Simulation summary

r²SCAN+U predicts that cobalt metaborate (space group No. 15) (temperature: 600 K) has a lattice contribution to the thermal conductivity along a within one grain of size 100 nm of 4.5 W/(m K), a grain-interior phonon thermal conductivity parallel to b at 100 nm grain size of 6.2 W/(m K) and an intragrain lattice thermal conductivity along c for a grain size of 100 nm of 8.9 W/(m K).

r²SCAN+rVV10 gives Y8GeSb5 (space group No. 82) an Y-site μ_spin magnitude (incl. SOC) of 0.26 μB and a spin contribution to the total magnetic moment with SOC of 4.63 μB per formula unit.

r2SCAN gives the S 2p core level of Cu3Sn3S8 (space group R-3m) (reference: 2H-TaS2, in space group 194) a core-level binding energy referenced to the Fermi level of 161.28 eV, a core-level binding energy shift of 0.47 eV, an initial-state CLS of 0.57 eV and a final-state contribution to the core-level shift of -0.10 eV.

r2SCAN gives La6RhZn (space group No. 139) a modulus of rigidity (G) of 15.6 GPa, a modulus of elasticity of 41.1 GPa, a Poisson's ratio of 0.32, a mass per unit volume of 6.65 g/cm^3, a K of 37.6 GPa and a universal anisotropy index A^U of 0.37.

r2SCAN gives the nitrogen-hydrogen pair (N_O–H_i) in magnesium oxide (remark: N_O–H_i(+4) may not be converged) a pair binding energy (energy cost of separating the pair) for (N_O-H_i) (q = +4) formed from N_O (q = +3) + H_i (q = +1) of -0.63 eV.

r2SCAN predicts that ordered Hf0.5Ti0.5SiAs (space group No. 99) has a volume of 17 Å3/atom.

r2SCAN predicts that trigonal chromium sesquisulfide (temperature: 600 K) has a percentage ratio of third-order to harmonic forces under classical thermal sampling of 23 and a 100 × τ_4ph⁻¹/τ_total⁻¹ for heat-carrying modes of 7.

r2SCAN gives Sm2MnCo3Si4 (space group P-4m2) (remark: 4f moments left out) a total magnetic moment per atom of 0.2 μ_B/atom.

r2SCAN gives Ca2Ni21B6 (space group No. 225) a stiffness matrix element C11 of 302 GPa, a stiffness matrix element C12 of 150 GPa and a stiffness matrix element C44 of 86.9 GPa.

r2SCAN predicts that Mn2Pd7Au2 (space group No. 44) has a density of states at the Fermi level with spin-orbit coupling of 0.33 per eV per atom.

r2SCAN gives CsCa(NO2)3 (space group No. 146) a root-mean-square displacement of Cs along one axis at 298 K of 0.144 Å, a root-mean-square displacement of Ca along one axis at 298 K of 0.114 Å, a root-mean-square displacement of N along one axis at 298 K of 0.148 Å and a root-mean-square displacement of O along one axis at 298 K of 0.166 Å.

PBEsol predicts that Ca2La4Pb2ON (space group No. 139) has a bulk modulus of 68 GPa.

EV93 gives MgCdSnS3 (space group No. 156) a calculated smallest valence-to-conduction band gap at the same k-point of 1.587 eV.

r²SCAN with the coupling to phonons predicts that LiB (space group R-3m) (spin-orbit: if heavy) has a γ (r2SCAN, with SOC correction if any) of 1.25 mJ/(mol K²).

r²SCAN+SOC predicts that PdAlTe4 (space group No. 12) (ε_biax = -2.4% in the (001) plane, all other strains zero) has a DOS near EF (about ±0.2 eV) of 0.392 states/eV per atom.

r2SCAN predicts that Ca2Pd5Bi3 (space group No. 36) has an average Ca Bader charge of 1.41 e, an average Pd Bader charge of -0.54 e and an average Bi Bader charge of -0.04 e.

PBEsol gives In2Al4N3P3 (space group P3m1) a formation enthalpy of -0.4 eV/atom.

r²SCAN+U predicts that columbite nickel niobate has an energy separation between the spin-up and spin-down valence band maxima of 0.29 eV and a spin splitting between the conduction band edges of 0.37 eV.

r²SCAN+U predicts that the (010) surface of NiMnSc2O6 (space group P21/c) (ending in O over O and Sc, from the bulk band edges) has a surface EA of 4.2 eV.

r²SCAN+U predicts that M-type hexaferrite LaFe12O19 has a formation energy relative to the convex hull of 24 meV atom⁻¹ and a mass per unit volume of 5.35 g/cm^3.

r²SCAN+rVV10 predicts that C10H14Cd2Cl4CuN4O8 (space group No. 2) has a formation enthalpy of -0.7 eV/atom.

PBEsol predicts that tetragonal thallium indium ditelluride has a minimum optical phonon frequency ω_min at the Γ point (imaginary modes negative) of 23.59 1/cm, a Tr(κL)/3 at 300 K of 0.480 W/(m K), a phonon thermal conductivity κph in the plane normal to c at 300 K of 0.281 W/(m K), a phonon thermal conductivity along the c-axis at 300 K of 0.879 W/(m K) and a direction-averaged lattice contribution to the thermal conductivity at 300 K with every element isotopically pure of 0.482 W/(m K). Experimentally, TlInTe2 (I4/mcm) has a thermal conductivity of 0.5 W/(m K) (295 K) and a thermal conductivity of 0.5 W/(m K) (TlSe type).

r²SCAN+rVV10 predicts that In3AsSe3 (space group Cm) has a lowest energy change on exchanging the positions of two dissimilar atoms of 3.07 eV.

r²SCAN+U with independent particles and r²SCAN+U's gap predicts that copper metavanadate (space group No. 2) has a spread of the absorption onset energy E_onset between polarisations of 0.13 eV, a high-frequency dielectric constant ε∞ in the independent-particle approximation of 5.70 and an α(589 nm) of 0.00 per μm.

r²SCAN+U gives In2CrF6 (space group No. 2) (temperature: 300 K) a phonon frequency below which 50% of the heat is carried for a grain size of 100 nm of 54 1/cm and a phonon frequency below which 90% of the heat is carried for a grain size of 100 nm of 255 1/cm.

r2SCAN gives VCoAs (space group Pnma) a Vzz at the V nucleus of 1.75 ×10²¹ V/m², a V quadrupolar asymmetry parameter ηQ of 0.77, an absolute value of the nuclear quadrupole coupling constant of vanadium of 2.20 MHz, a highest NQR transition frequency for V of 0.443 MHz, a Vzz at the Co nucleus of 0.86 ×10²¹ V/m² and a Co quadrupolar asymmetry parameter ηQ of 0.87.

HSE06 gives Rb2OSeCl4 (space group No. 63) a calculated energy band gap of 4.0 eV.

r2SCAN predicts that ScCuSi (space group No. 189) (remark: metallic, and in good metals electrons carry most of the heat) has an electronic thermal conductivity from the Wiedemann–Franz law at 300 K of 25 W/(m K), a bulk/shear modulus ratio of 1.44, a longitudinal sound velocity of 6.87 km s⁻¹, a transverse speed of sound of 4.13 km s⁻¹, a Debye-averaged speed of sound of 4.56 km s⁻¹, a Debye temp. of 546 K and an amorphous limit of the lattice thermal conductivity of 1.4 W/(m K).

r2SCAN gives HfTa2Mo (space group P4/mmm) a density of states at the Fermi level with spin-orbit coupling of 1.17 per eV per atom.

r²SCAN+rVV10 predicts that ordered Ta0.5Nb0.5WS4 (space group No. 25) has an absolute value of the nuclear quadrupole coupling constant of niobium of 44.6 MHz and a highest NQR transition frequency for Nb of 7.43 MHz.

HSE06 predicts that FrKCl2 (space group No. 166) has a cell length a of 4.752 Å, a lattice parameter c of 23.75 Å, a mass per unit volume of 3.573 g/cm^3, an average nearest-neighbor distance ⟨dNN⟩ of 3.316 Å and a closest atom–atom distance of 3.243 Å.

r2SCAN gives AlSiP (space group No. 160) a temperature coefficient of the conduction band edge at 300 K (fixed lattice) of -0.14 meV/K, a zero-point renormalization of the conduction band minimum at fixed lattice parameters of -41 meV and a fixed-lattice ΔE_CBM(300 K) of -67 meV.